Simulation summary

body-centered cubic platinum | r2SCAN (remark: elastically unstable) | elastic stiffness C11 200 GPa | elastic stiffness C12 292 GPa | elastic stiffness C44 162 GPa
Li14MnCuO9 in P3, +3% biaxial strain in the (0001) plane | r2SCAN (remark: doubtful: the cells may be in different spin or electronic states, so their differences needn't come from the stated change) | DOS near E_F (about ±0.4 eV) 0.197 states/eV per atom | electron spin polarization in an energy window around E_F 18.97 % | largest single-site spin moment (m_max) 3.776 μ_B | E(ε) − E(0) 4.224 meV atom⁻¹
YGaO3 in C2/c | r2SCAN | electric field gradient V_zz at Ga -5.35 ×10²¹ V/m² | asymmetry parameter of the electric field gradient at Ga 0.36 | Ga quadrupolar coupling constant C_Q (absolute value) 22.1 MHz | position of the highest-frequency peak in the gallium NQR spectrum 11.3 MHz
Ac2TcO5 in I4/m, #87 | r2SCAN | ΔE_hull 0.0 meV atom⁻¹ | cohesive energy (E_coh) 6.43 eV per atom | density 8.11 g/cm³ | ΔH_f (incl. SOC) -2.991 eV per atom
Cs3Sb2Br3Cl6 in P-3m1 | r²SCAN+rVV10 | electron DOS mass m_de 2.6 m_e | N_C (300 K) 1e+20 cm^-3 | ΔE to next CB 0.00 eV | effective mass of a hole (m*_h) 0.85 m_e | hole DOS effective mass 0.94 m_e | hole effective density of states (Nv) at 300 K 2.3e+19 cm^-3
SrGeAs2 in I-42d | r²SCAN+rVV10 | mean atoms-in-molecules (AIM) basin volume for Sr 20.9 Å3 | mean atoms-in-molecules (AIM) basin volume for Ge 18.6 Å3 | mean atoms-in-molecules (AIM) basin volume for As 32.9 Å3
YPd2Al2 in P4/nmm, #129 | r2SCAN | electric field gradient V_zz at Y 3.07 ×10²¹ V/m² | asymmetry parameter of the electric field gradient at Y 0.00
MgSn3Br2Cl6 in C2/m, #12 | r²SCAN+rVV10 | CBM effective mass 0.76 m_e
Na2Pu2O7 in C2/m, #12 | r²SCAN+U | largest local spin moment inside an integration sphere 2.46 μ_B | energy of the most stable non-altermagnetic spin configuration with respect to the most stable altermagnetic one -7.9 meV per magnetic atom
chalcopyrite zinc silicon nitride | PBEsol | bulk elastic modulus 211 GPa
MgTe in Pm-3n | r²SCAN+rVV10 | calculated min. direct gap 2.69 eV | calculated band gap including spin-orbit coupling 2.59 eV; vs experimental value: MgTe (F-43m): band gap = 3.6 eV; MgTe (phase not stated): band gap = 3.5 eV (approximate)
Zr3Ge in I-4 | r2SCAN | bulk elastic modulus 114 GPa
ordered Ba0.5Sr0.5Te in R-3m, #166 | r²SCAN with the gap of HSE06, with independent particles | thin-film extinction coefficient (k) at λ = 248 nm 1.21 | optical constant n of the film at a wavelength of 248 nm 2.77
YRhB4 in Pbam | r2SCAN | percentage change in lattice constant a for a volume change of 1% 0.31 | percent change in lattice parameter b per 1% change in volume 0.30 | percent change in lattice parameter c per 1% change in volume 0.39
ordered Sr2.5Ca0.5Ag2Zn in C2/m, #12 | r²SCAN+D3(BJ) | mean atomic volume 27.9 Å^3/atom
lintisite (Na3LiTi2Si4O14·2H2O) | r²SCAN + spin-orbit coupling | spin splitting of the valence band 0.00 meV | valence-band linear Rashba/Dresselhaus spin-splitting coefficient 0.00 eV Å | spin splitting of the conduction band 0.00 meV | CB spin-splitting coefficient α 0.00 eV Å
Fe2NiRh in Cmmm | r2SCAN | Fe 3d partial density of states at the Fermi level per eV per Fe atom 0.89 | Ni 3d partial density of states at the Fermi level per eV per Ni atom 0.54 | Rh 4d partial density of states at the Fermi level per eV per Rh atom 0.31
Y2IrSi2 in C2/m, #12, substitutional manganese on the iridium site (Mn_Ir), 1 out of 6 | r2SCAN | DOS near E_F (about ±0.4 eV) 0.566 states/eV per atom
ordered ZnS0.5Se0.5 in I-42d, #122, biaxially strained by +0.5% in the (110) plane | r2SCAN | lowest q = 0 optical phonon frequency ν_opt (minus sign if imaginary) 80.03 cm⁻¹
lithium platinate in C2/m, #12, at 15 GPa | r2SCAN | lowest q = 0 optical phonon frequency ν_opt (minus sign if imaginary) 168.1 cm⁻¹ | average ε_∞ 5.111 | n_∞ (orientational average) 2.261
Mg2TiGeN4 in Pmn21, #31 | MN15-L | directional harmonic mean hole mass ⟨1/m_h*⟩⁻¹ 1.437 m_e
Ba3Ge2P4 in C2/c, #15 | r²SCAN+rVV10 | elastic stiffness C11 85.5 GPa | elastic stiffness C12 39.6 GPa | elastic stiffness C13 18.1 GPa | elastic stiffness C22 82.4 GPa | elastic stiffness C23 15.4 GPa | elastic stiffness C33 95.0 GPa
SrAg2Al in R3m, #160 | PBEsol | mean atomic volume 24.5 Å^3/atom
LaTaRu2 in P4/mmm, #123 | r2SCAN | unscreened free-carrier plasma energy ħω_p 5.11 eV | smallest principal Drude plasma energy ħω_p 4.81 eV | lowest plasmon excitation energy 12.19 eV | plasmonic figure of merit −ε′/ε″ at 633 nm 0.03 | solar absorptance of an opaque sample 40 % | luminous transmittance T_lum for a 10 nm thin film 22 %